Simulation summary

Experimentally, C1 Si1 (24-layer polytype, R3m) has a volume of 10.37 Å³/atom (diffraction).
Task: estimate the PET-OMAD-S (machine-learned potential) result for C1 Si1 [No. 156].
Answer: V/N 11 Å³/atom